Crystal  Space group  System  Functional  Remark  Result  experimental value
Ca5Sn2N6  C2/m  -  r²SCAN + spin-orbit coupling  -  VB spin splitting 0.00 meV; spin-splitting coefficient α_VB 0.00 eV Å; conduction-electron spin splitting 0.00 meV; spin-splitting coefficient α for conduction electrons 0.00 eV Å  -
R-niobium pentoxide  -  -  GW (G₀W₀@r²SCAN)  -  theoretical band gap E_g 4.1 eV  Nb2O5 (phase not stated): band gap 3.4 eV (approximate)
Sr3SnH2  Cmcm  -  r²SCAN+rVV10  -  net spin moment 0.0 μB per atom  -
Mg4Zn4Te3Se5  P1  -  PET-OMat-S+D3(BJ) (machine-learned potential)  -  isotropic aggregate V_S 2.000 km/s; elastic Debye temperature θ_D 224.2 K  -
Cu5Sb  Cmmm  -  r²SCAN  -  bulk modulus 131 GPa  -
CaNiF4  C2/c  -  r²SCAN+U  -  magnetic moment at the Ni site 1.74 μB  -
Ag4Zn3  I4/mmm  -  r²SCAN  -  cell volume per atom 16 Å3/atom  -
I4/mmm Sr2TiO4(001) on P4/nmm Bi2OS2(001)  -  -  r²SCAN+rVV10  -  interfacial work of separation 0.90 J/m^2; d_min (film–substrate) 2.93 Å; interface dipole potential -1.89 eV  -
ZrHg3  Pm-3m  (110) slab, terminated by a half-occupied layer of Hg over ZrHg  r²SCAN  -  WF 4.2 eV  -
RuPt  P4/mmm  +4.5% shear strain between [100] and [001]  vdW-DF-cx  -  frequency of the lowest Γ-point optical mode (negative values denote imaginary frequencies) 141.9 cm-1  -
Rb2Ni(H2P2O7)2·2H2O  P-1  -  r²SCAN+U  -  stiffness matrix element C11 73.3 GPa; stiffness matrix element C12 7.6 GPa; stiffness matrix element C13 7.6 GPa; stiffness matrix element C22 49.7 GPa; stiffness matrix element C23 12.7 GPa; stiffness matrix element C33 53.9 GPa  -
MnGa2MoO6  C2/c  -  r²SCAN+U  -  energy separation to the next valence band of the same spin 0.07 eV  -
AgCu2Sc3Se6  C2/m  -  strained cells' levels (r²SCAN, without spin-orbit coupling)  -  electron deformation potential 1.1 eV  -
CeMg  P4/mmm  -  r²SCAN  -  cell volume per atom 30 Å3/atom  CeMg (Pm-3m): volume 29.61 Å³/atom (diffraction)
BaZn2As2  P-3m1  biaxially strained by -2% in the (0001) plane  TPSSh  -  lowest photon energy hν with α ≥ 10 μm⁻¹ 1.879 eV; R(589 nm) 39.40 %; index of refraction at 589 nm 4.152; extinction coefficient κ (λ = 589 nm) 0.930; index of refraction at 193 nm 1.387; extinction coefficient κ (λ = 193 nm) 2.488  -
PbPtSe3  Pnma  temperature: 300  r²SCAN+rVV10  -  r2SCAN Boltzmann-transport lattice thermal conductivity κ_l along the best-conducting direction at 300 K 4.72 W m⁻¹ K⁻¹; isotropic average of the lattice thermal conductivity tensor at 300 K without isotopic disorder (phonon Boltzmann equation, r2SCAN meta-GGA) 2.25 W m⁻¹ K⁻¹; 4-phonon to total scattering rate ratio for heat-carrying modes (phonon BTE, r2SCAN, 300 K) 12.8 %; cutoff MFP giving half of the total lattice thermal conductivity at 300 K by the BTE with the r2SCAN meta-GGA 14.0 nm; lattice thermal conductivity along the a axis at 300 K from the Boltzmann transport equation with r2SCAN 1.10 W m⁻¹ K⁻¹; phonon thermal conductivity along b at 300 K from r²SCAN Boltzmann transport calculations 4.72 W m⁻¹ K⁻¹  -
MgZnSe2  Cm  interstitial Se  r²SCAN+rVV10 with HSE06 band edges  -  unpaired-electron count n_unp at a net charge of +2 0.00; unpaired-electron count n_unp at a net charge of +1 1; unpaired-electron count n_unp at a net charge of 0 0.00; unpaired-electron count n_unp at a net charge of -2 0.00  -
KSn3As3  Pnma  -  r²SCAN+rVV10  -  r2SCAN Boltzmann-transport lattice thermal conductivity κ_l along the best-conducting direction at 300 K 3.29 W m⁻¹ K⁻¹  -
Nb4SiC3 MAX phase  -  (10-12) slab  r²SCAN+rVV10  -  WF 3.7 eV  -
C4H16CaCl2N8O4  P21/c  -  r²SCAN+rVV10  -  E_hull 11 meV atom⁻¹; atomization energy per atom 4.29 eV/atom; D_calc 1.67 g/cm³  -
cubic spinel zinc indium sulfide  -  -  GW (G₀W₀@r²SCAN)  -  theoretical E_g^dir 2.70 eV; Z(VBM) 0.76; quasiparticle residue at the bottom of the conduction band 0.80; theoretical fundamental gap including spin–orbit effects 2.58 eV; theoretical minimum vertical band gap in the presence of SOC 2.69 eV  band gap 2.4 eV (spinel, 80 K, photoluminescence and resonant Raman); ZnIn2S4 (P63mc): band gap 2.46 eV (powder, diffuse reflectance)
CuAlCl4 (cuprous aluminum tetrachloride)  I-4  Ge replacing Al (GeAl), on 1 of 5 sublattice sites  PBEsol  -  c lattice constant 10.00 Å; average distance from the dopant site to its 4 nearest neighbors 2.382 Å; change in cell volume per atom 3.195 %  -
Li8TaNb7O24  R3  -  HSE06  -  theoretical band gap E_g 5.2 eV  -
CaMnO2  P4/mmm  -  r²SCAN  -  Neel temperature 111 K; mean-field ordering temperature 164 K; Curie-Weiss temperature θ_CW -263 K  -
film of rhombohedral IrF3 (0001) on orthorhombic SrCO3 (100)  -  -  r²SCAN+rVV10  -  interfacial work of separation 1.48 J/m^2; d_min (film–substrate) 2.01 Å; interface dipole potential 2.39 eV  -
Mg2FeTeO6  P1  -  r²SCAN+U  -  Neel temperature 4.9 K; mean-field ordering temperature 8.1 K; Curie-Weiss temperature θ_CW -1.5 K  -
Sc2Cu2Al  P4/mbm  -  r²SCAN  -  σ_abs/V for a small spherical nanoparticle in water at λ = 400–700 nm 21 μm²/μm³; σ_abs/V for a small spherical nanoparticle in water at λ = 700–1350 nm 5.1 μm²/μm³  -
Cs4SeS  P4/mmm  -  HSE06  -  theoretical E_g^dir 2.80 eV; theoretical fundamental gap including spin–orbit effects 2.77 eV  -
TaMo4Se10  P1  -  r²SCAN+D3(BJ)  -  longest Ta bond length in the first coordination shell 2.570 Å  -
Ca2AgNiN2  Pmmm  -  r²SCAN  -  ħω_p 3.24 eV; rms Fermi velocity ⟨v_F²⟩^(1/2) 5.55 ×10⁵ m/s; interconnect figure of merit ρλ 25.9 ×10⁻¹⁶ Ω m²; minimum plasma frequency 0.75 eV; max. plasma freq. 5.48 eV; ρλ product along the best axis 9.08 ×10⁻¹⁶ Ω m²  -
OsIr3Al4  P4/mmm  -  r²SCAN  -  formation energy -0.9 eV/atom  -
Te56Ge23Sb11Ag10 glass  -  -  r²SCAN+rVV10  a learned potential made the glass; this method failed its lab check; its conductivities tend to be low  Allen–Feldman (AF) thermal conductivity at T = 300 K 0.157 W m⁻¹ K⁻¹; thermal diffusivity coefficient at 300 K 0.122 mm²/s  -